DFT results

CsPbIBr2 (Cmc21) by HSE06 => theoretical VBM–CBM gap 3.59 eV
Fe3Cu2Co2 (C2/m), fixed Ru3Cu2Co2 cell by PBEsol => theoretical VBM–CBM gap 0.00 eV
HfV3B4 (Pmm2) by r2SCAN => theoretical VBM–CBM gap 0.00 eV
MoNiPt4 (P2/c) by r2SCAN => theoretical VBM–CBM gap 0.00 eV
TaCo2B2 (I4/mmm) by HSE03 => theoretical VBM–CBM gap 0.00 eV
Mg4Al6O12Se (I-43m) by HSE06 => theoretical VBM–CBM gap 5.04 eV
YAuTe2 (P3m1) by HSE06 => theoretical VBM–CBM gap 1.24 eV
CdI2-type SiS2 (P-3m1) by r2SCAN+rVV10 => theoretical VBM–CBM gap 1.71 eV
In5SnSb2AsTe (P1) by TPSS => theoretical VBM–CBM gap 0.00 eV
CaB6 (Pm-3m) by PBE+D3 => theoretical VBM–CBM gap 0.00 eV [measured: band gap = 1.15 eV (cubic hexaboride, single crystal, ARPES combined with RIXS and x-ray absorption)]
AcAlWO6 (P-31c) by HSE06 => theoretical VBM–CBM gap 4.49 eV
21R-SiC, -3% axial strain along [1-100] at fixed cross-section by WC => theoretical VBM–CBM gap 1.39 eV [measured: unstrained SiC (21R, R3m): band gap = 2.86 eV (exciton energy gap, at 4.2 or 6 K)]